Simulation summary

compound, space group, case, functional, volume [Å³ per atom], expt.
UAg2CaS4, Cm, -, DFT (r2SCAN), 22, -
Rh2TiGe2, I4/mmm, +2% biaxial strain in the (001) plane, DFT-PBEsol, 16, -
CdCu2SiTe4, Aem2, -, BEEF-vdW, 30, -
GaCd2CuTe4, I-4, -, hybrid DFT (HSE06), 31, -
TaHf2Si2Ge, Cmmm, -, DFT (r2SCAN), 17, -
WTiN2, P41, -, DFT (r2SCAN), 10, -
iron(II) molybdate, P-421m, -, r2SCAN+U, 11, -
CdHg2SeS2, Cmc21, -, r2SCAN+rVV10, 26, -
AlGa2InSb4, I-4, -, vdW-DF-cx, 31, -
CoRuMo, Amm2, +0.5% biaxial strain in the (001) plane, MACE-MPA-0 (machine-learned potential), 13, -
Rb3SO4F, P-43m, -, vdW-DF3-opt2, 20, -
ZrPr2S5, Pnma, -, DFT (r2SCAN), 22, -
AlCuPdRh, F-43m, -, SOGGA, 13, -
lithium aluminum selenide, I-42d, -, DFT (LDA), 22, -
α-germanium telluride, R3m, -, DFT-PBEsol, 26, GeTe (Fm-3m): volume 27.27 Å³/atom (diffraction)
CrHCl4, C2/c, -, r2SCAN+U+rVV10, 23, -